Calculations on Nb2Rh3Zn [P4/mmm] with r2SCAN meta-GGA yield an E_above_hull of 69 meV/atom, a cohesive energy of 5.59 eV per atom, a total DOS at the Fermi energy of 0.74 per eV per atom, a γ_band of 10.44 mJ/(mol K²) and a ρ of 10.4 g/cm3. With r2SCAN meta-GGA, we obtain for the Zn-Ga compound ZnGa2 [#139] an E_above_hull of 120 meV/atom, a cohesive energy of 2.26 eV per atom, a total DOS at the Fermi energy of 0.35 per eV per atom, a γ_band of 2.43 mJ/(mol K²) and a ρ of 6.85 g/cm3. Calculations on the Mn-Ni-Ga compound MnNi4Ga [#12] with r2SCAN meta-GGA yield an E_above_hull of 71 meV/atom, a cohesive energy of 4.33 eV per atom, a total DOS at the Fermi energy of 0.65 per eV per atom, a γ_band of 9.18 mJ/(mol K²) and a ρ of 8.75 g/cm3. Calculations on the La-Pd-Au-Sn compound LaPdAuSn [#164] with r2SCAN meta-GGA yield an E_above_hull of 51 meV/atom, a cohesive energy of 4.50 eV per atom, a total DOS at the Fermi energy of 0.65 per eV per atom, a γ_band of 6.16 mJ/(mol K²), a ρ of 10.05 g/cm3 and an energy of formation including the spin-orbit interaction of -0.822 eV per atom. With r2SCAN meta-GGA, we obtain for the terbium rhenium carbide Tb12Re5C15 [#189] (remark: 4f levels left out) an E_above_hull of 2 meV/atom, a total DOS at the Fermi energy of 0.26 per eV per atom, a γ_band of 19.8 mJ/(mol K²), a ρ of 9.80 g/cm3 and an energy of formation including the spin-orbit interaction of -0.504 eV per atom. With PBEsol+DMFT, we obtain for the (001) face of Pt-Ni compound Pt2Ni [#139] (16.5 Å thick layer) a γ of 20.475 mJ/(mol K²). With PBEsol+DMFT, we obtain for the La-Ni-Al compound La4NiAl3 [#25] (cell parameters taken from La4NiGa3) a γ of 22.320 mJ/(mol K²). Calculations on the nickel cobalt palladium selenide Ni4Co2PdSe12 [#12] with r²SCAN+rVV10 yield an E_above_hull of 54 meV/atom, a cohesive energy of 3.81 eV per atom, a total DOS at the Fermi energy of 0.41 per eV per atom, a γ_band of 18.1 mJ/(mol K²) and a ρ of 6.60 g/cm3. With r2SCAN meta-GGA, we obtain for ScHfSe3 [C2/m] an E_above_hull of 46 meV/atom, a cohesive energy of 5.27 eV per atom, a total DOS at the Fermi energy of 0.35 per eV per atom, a γ_band of 4.15 mJ/(mol K²), a ρ of 6.55 g/cm3 and an energy of formation including the spin-orbit interaction of -1.668 eV per atom. As measured, YPO4 (I41/amd) has a standard entropy of 93.84 J/(mol K) (298.15 K, experimental value quoted from Gavrichev et al. 2010). With r2SCAN meta-GGA, we obtain for hexagonal YPO4 [P6222] a vibrational entropy at 50 K of 6.0 J/(mol K), a vibrational entropy at 100 K of 25.8 J/(mol K), a vibrational entropy at 200 K of 67.8 J/(mol K), a vibrational entropy at 298 K of 103.8 J/(mol K), a vibrational entropy at 600 K of 184.8 J/(mol K) and a vibrational entropy at 1000 K of 254.4 J/(mol K). Calculations on the sodium iron platinum oxide Na4FePtO6 [#5] with r²SCAN+U yield an E_above_hull of 16 meV/atom, a total DOS at the Fermi energy of 0.49 per eV per atom, a γ_band of 14.0 mJ/(mol K²), a ρ of 5.49 g/cm3 and an energy of formation including the spin-orbit interaction of -1.531 eV per atom. With r2SCAN meta-GGA, we obtain for the Ni-Rh-Zn compound NiRh4Zn3 [#47] an E_above_hull of 32 meV/atom, a cohesive energy of 4.15 eV per atom, a total DOS at the Fermi energy of 0.61 per eV per atom, a γ_band of 11.44 mJ/(mol K²) and a ρ of 10.55 g/cm3. With r2SCAN meta-GGA, we obtain for the chromium manganese silicide Cr2MnSi [#71] an E_above_hull of 121 meV/atom, a cohesive energy of 3.81 eV per atom, a total DOS at the Fermi energy of 0.61 per eV per atom, a γ_band of 5.80 mJ/(mol K²) and a ρ of 6.89 g/cm3. Calculations on the silver manganese fluoride Ag3MnF8 [#148] with r²SCAN+U yield an isochoric heat capacity C_V at T = 50 K of 86 J/(mol K), an isochoric heat capacity C_V at T = 100 K of 154 J/(mol K), an isochoric heat capacity C_V at T = 200 K of 229 J/(mol K), an isochoric heat capacity C_V at T = 298 K of 260 J/(mol K), an isochoric heat capacity C_V at T = 600 K of 288 J/(mol K) and an isochoric heat capacity C_V at T = 1000 K of 295 J/(mol K). With r2SCAN meta-GGA, we obtain for crystalline Au3In a (V_compound − V_elements)/V_elements of -6.77 %, a formation energy of -54.4 kJ/mol, a formation energy relative to competing phases of 0.60 kJ/mol, a Young modulus of 60.3 GPa, an incompressibility of 127 GPa and a shear modulus G of 21 GPa. Calculations on the barium lanthanum aluminum sulfide Ba2LaAlS5 [#36] with r²SCAN+rVV10 yield a vibrational entropy at 50 K of 36.0 J/(mol K), a vibrational entropy at 100 K of 104.4 J/(mol K), a vibrational entropy at 200 K of 218.7 J/(mol K), a vibrational entropy at 298 K of 297.9 J/(mol K), a vibrational entropy at 600 K of 448.2 J/(mol K) and a vibrational entropy at 1000 K of 560.7 J/(mol K). With r²SCAN+rVV10, we obtain for Ta2Te [P4/nmm] a vibrational entropy at 50 K of 15.0 J/(mol K), a vibrational entropy at 100 K of 45.9 J/(mol K), a vibrational entropy at 200 K of 90.3 J/(mol K), a vibrational entropy at 298 K of 118.8 J/(mol K), a vibrational entropy at 600 K of 170.1 J/(mol K) and a vibrational entropy at 1000 K of 208.2 J/(mol K). Calculations on Ti6C3N2 [#12] with r2SCAN meta-GGA yield a vibrational entropy at 50 K of 2 J/(mol K), a vibrational entropy at 100 K of 19 J/(mol K), a vibrational entropy at 200 K of 81 J/(mol K), a vibrational entropy at 298 K of 148 J/(mol K), a vibrational entropy at 600 K of 306 J/(mol K) and a vibrational entropy at 1000 K of 438 J/(mol K). Calculations on the Mg-Co-Ag compound Mg2CoAg [#123] with PBEsol+DMFT yield a γ of 8.484 mJ/(mol K²). With r2SCAN meta-GGA, we obtain for ZrCu2Zn9 [I41/amd] an E_above_hull of 12 meV/atom, a cohesive energy of 2.41 eV per atom, a total DOS at the Fermi energy of 0.17 per eV per atom, a γ_band of 4.7 mJ/(mol K²) and a ρ of 7.89 g/cm3. Calculations on LaAu2GeSi [I4mm] with r2SCAN meta-GGA yield an E_above_hull of 0.0 meV/atom, a cohesive energy of 4.54 eV per atom, a total DOS at the Fermi energy of 0.27 per eV per atom, a γ_band of 3.20 mJ/(mol K²), a ρ of 10.38 g/cm3 and an energy of formation including the spin-orbit interaction of -0.690 eV per atom. Calculations on the tantalum molybdenum oxide TaMoO5 [#51] with PBEsol+DMFT yield a γ of 8.316 mJ/(mol K²). With r2SCAN meta-GGA, we obtain for the copper nickel selenide CuNiSe3 [#12] an E_above_hull of 55 meV/atom, a cohesive energy of 3.45 eV per atom, a total DOS at the Fermi energy of 0.34 per eV per atom, a γ_band of 4.05 mJ/(mol K²) and a ρ of 6.39 g/cm3. With r2SCAN meta-GGA, we obtain for the Ca-Pd-Ga compound CaPd8Ga4 [#139] an E_above_hull of 64 meV/atom, a cohesive energy of 4.20 eV per atom, a total DOS at the Fermi energy of 0.31 per eV per atom, a γ_band of 9.5 mJ/(mol K²) and a ρ of 9.48 g/cm3. Calculations on NiRuPt6 [C2/m] with r2SCAN meta-GGA yield an E_above_hull of 36 meV/atom, a cohesive energy of 5.66 eV per atom, a total DOS at the Fermi energy of 1.07 per eV per atom, a γ_band of 20.16 mJ/(mol K²), a ρ of 18.79 g/cm3 and an energy of formation including the spin-orbit interaction of -0.021 eV per atom. When Ru (P63/mmc) is measured, the Sommerfeld coefficient is 3.1 mJ/(mol K²). With PBEsol+DMFT, we obtain for Ru [R-3m] a γ of 2.405 mJ/(mol K²). With PBEsol+DMFT, we obtain for the barium palladium oxide BaPdO3 [#221] a γ of 3.270 mJ/(mol K²). Calculations on the Y-Rh-Al compound YRhAl11 [#12] with r2SCAN meta-GGA yield an E_above_hull of 68 meV/atom, a cohesive energy of 4.08 eV per atom, a total DOS at the Fermi energy of 0.39 per eV per atom, a γ_band of 12.0 mJ/(mol K²) and a ρ of 3.75 g/cm3. Calculations on the iron cobalt aluminum boride Fe2Co7Al2B8 [#44] with r²SCAN, harmonic, at constant volume yield a C_V(298 K) from r2SCAN harmonic phonons of 350 J/(mol K). Experiment gives NiTe2 (P-3m1) a Sommerfeld coefficient of 4.59 mJ/(mol K²) (from the low-temperature heat capacity, on a single crystal). Calculations on the nickel telluride NiTe2 [#205] with PBEsol+DMFT yield a γ of 2.727 mJ/(mol K²). Calculations on the Ce-Cu-Al compound CeCu2Al3 [#191] with r2SCAN meta-GGA yield an E_above_hull of 0.0 meV/atom, a cohesive energy of 4.22 eV per atom, a total DOS at the Fermi energy of 0.40 per eV per atom, a γ_band of 5.70 mJ/(mol K²) and a ρ of 5.61 g/cm3. With r2SCAN meta-GGA, we obtain for the Fe-Co compound Fe2Co3 [#139] an E_above_hull of 0.0 meV/atom, a cohesive energy of 4.88 eV per atom, a total DOS at the Fermi energy of 0.42 per eV per atom, a γ_band of 5.00 mJ/(mol K²) and a ρ of 8.48 g/cm3.